Computed values

| formula | space group | theory | result | experimental value |
|---|---|---|---|---|
| WVO4 | Cmmm | DFT-PBE | length of lattice vector a 6.647 Å; length of lattice vector b 6.855 Å; c lattice constant 2.866 Å; ρ 7.598 g cm⁻³; average nearest-neighbor distance ⟨d$_{NN}$⟩ 1.969 Å; minimum distance between any two atoms 1.935 Å | - |
| chalcopyrite LiGaTe2 | I-42d | DFT-PBEsol | length of lattice vector a 6.319 Å; c lattice constant 11.77 Å; ρ 4.693 g cm⁻³; average nearest-neighbor distance ⟨d$_{NN}$⟩ 2.649 Å | a = 6.338, c = 11.701 Å (chalcopyrite, 300 K, powder XRD) |
| C40 vanadium disilicide | P6$_2$22 | DFT-r2SCAN | length of lattice vector a 4.534 Å; c lattice constant 6.322 Å | a = 4.562 Å (hexagonal) |
| bcc barium metal | - | DFT-PBEsol | length of lattice vector a 4.879 Å; ρ 3.927 g cm⁻³; average nearest-neighbor distance ⟨d$_{NN}$⟩ 4.225 Å | a = 5.025 Å (cI2), density 3594 kg/m³ (293 K) |